Computed values

C13H17NO3SSe2 (P-1, no. 2)
functional: r2SCAN+rVV10
average volume per atom: 9.8 Å3/atom

CaPd4Sn6 (I-42m, no. 121)
functional: DFT-r2SCAN
average volume per atom: 22.6 Å3/atom

NaCuS (P63/mmc)
functional: WC
average volume per atom: 17.7 Å3/atom

MoO(PO4) (P4/n, no. 85)
functional: r2SCAN+rVV10
average volume per atom: 11.4 Å3/atom
measured: MoO(PO4) (Cc): volume = 12.23 Å³/atom (300 K, diffraction)

Ga3Al2As3P2 (Cm, no. 8)
functional: MACE-MPA-0 (machine-learned potential)
average volume per atom: 22.4 Å3/atom

Po3Bi2 (R-3m)
functional: PET-MAD-S 1.6+D3(BJ) (machine-learned potential)
average volume per atom: 35.9 Å3/atom

Ti2Sn3S7Se3 (P3m1), +1.5% uniaxial strain along [11-20]
functional: PET-OMAD-S+D3(BJ) (machine-learned potential)
average volume per atom: 20.4 Å3/atom

Ni6Zn2Al (P-62m)
functional: DFT-r2SCAN
average volume per atom: 11.3 Å3/atom

LiGa3As2Te2 (P-4m2, no. 115)
functional: HISS
average volume per atom: 25.6 Å3/atom

Ag4TeS5 (I4/m, no. 87)
functional: DFT-r2SCAN
average volume per atom: 19.5 Å3/atom

Mg2SiO4 (Cmc21, no. 36)
functional: DFT-r2SCAN
average volume per atom: 8.7 Å3/atom
measured: Mg2SiO4 (Pnma): volume = 10.31 Å³/atom (77 K, diffraction)

Ca2Pb2AsP (P4mm, no. 99)
functional: DFT-HSE06
average volume per atom: 28.2 Å3/atom

IrCu3 (R-3m)
functional: DFT-r2SCAN
average volume per atom: 12.4 Å3/atom

C14H12Cl3N5Os (C2/c, no. 15)
functional: r2SCAN+rVV10
average volume per atom: 11.3 Å3/atom

AuB (P4/nmm, no. 129)
functional: rSCAN
average volume per atom: 12.5 Å3/atom

Sm4IrGa12 (Im-3m, no. 229)
functional: DFT-r2SCAN
average volume per atom: 19.0 Å3/atom

Tl3ZrF7 (R3m, no. 160)
functional: DFT-r2SCAN
average volume per atom: 18.9 Å3/atom

Ba2CaNbS6 (C2/m, no. 12)
functional: DFT-PBEsol
average volume per atom: 24.7 Å3/atom

Ca2BiInS5 (Cmc21, no. 36), under 6 GPa pressure
functional: PET-OMat-S (machine-learned potential)
average volume per atom: 21.6 Å3/atom

YScNi10 (Pmmm, no. 47)
functional: DFT-r2SCAN
average volume per atom: 12.9 Å3/atom

Sr7Mn4O12 (P21/c, no. 14)
functional: r2SCAN+U
average volume per atom: 14.6 Å3/atom
measured: volume = 14.66 Å³/atom (diffraction)

Be8Ta3Ti (Fmmm)
functional: DFT-PBEsol
average volume per atom: 11.2 Å3/atom

InSnSb (P63mc, no. 186), +2.4% uniaxial strain parallel to [0001]
functional: r2SCAN+D3(BJ)
average volume per atom: 29.5 Å3/atom

Sc5MgRu4 (P4/mmm, no. 123)
functional: DFT-r2SCAN
average volume per atom: 17.9 Å3/atom

Cs3Ce2TbS6 (C2/m, no. 12)
functional: r2SCAN+rVV10
average volume per atom: 30.6 Å3/atom

In3Ga4Sb3As4 (R3m, no. 160)
functional: PET-OMat-S (machine-learned potential)
average volume per atom: 29.0 Å3/atom

InSiAs (Imm2)
functional: r2SCAN+rVV10
average volume per atom: 25.1 Å3/atom

Hf5ZrN5 (C2/m, no. 12)
functional: DFT-r2SCAN
average volume per atom: 12.7 Å3/atom

KPSe2S (Immm)
functional: r2SCAN+rVV10
average volume per atom: 27.6 Å3/atom

BiRu2O7 (I212121, no. 24)
functional: DFT-r2SCAN
average volume per atom: 13.2 Å3/atom

MoCo3Si4 (R3, no. 146), (10-10) in-plane biaxial strain of +1.5%
functional: DFT-PBEsol
average volume per atom: 11.9 Å3/atom

Nb3TeI7 (P3m1, no. 156), -1.6% uniaxial strain parallel to [11-20]
functional: rev-vdW-DF2
average volume per atom: 31.4 Å3/atom